DFT results

ThSiS (space group #129)
functional: DFT-r2SCAN
volume: 22 Å³ per atom

LiAlGeO₄ (space group #82)
functional: DFT-PBEsol
volume: 12 Å³ per atom
measured: LiAlGeO4 (R-3): volume = 11.98 Å³/atom (diffraction)

RbVCl₃ (space group #194)
functional: DFT-HSE06
volume: 27 Å³ per atom
measured: volume = 25.77 Å³/atom (diffraction)

Na3GdH6 (space group P21/c)
functional: r²SCAN+rVV10
volume: 15 Å³ per atom

K2BeZnP2 (space group P-6m2)
functional: r²SCAN+rVV10
volume: 22 Å³ per atom

TlCu₂PtO₄ (space group #139)
functional: r²SCAN+rVV10
volume: 13 Å³ per atom

LiRuGa₂ (space group #123)
functional: DFT-r2SCAN
volume: 14 Å³ per atom
measured: LiRuGa2 (Fm-3m): volume = 14.03 Å³/atom (diffraction)

Na₂FeGeS₄ (space group #121)
functional: DFT-r2SCAN
volume: 20 Å³ per atom

ZrW₂ (space group #227)
functional: DFT-PBEsol
volume: 18 Å³ per atom
measured: volume = 18.40 Å³/atom (diffraction)

Mg₂Pt (space group #70)
functional: DFT-PBE
volume: 19 Å³ per atom

Li2WO4 (space group R-3)
functional: DFT-r2SCAN
volume: 14 Å³ per atom
measured: volume = 13.61 Å³/atom (diffraction)

B2 CoAl, +2.25% equibiaxial strain in (111)
functional: DFT-r2SCAN
volume: 12 Å³ per atom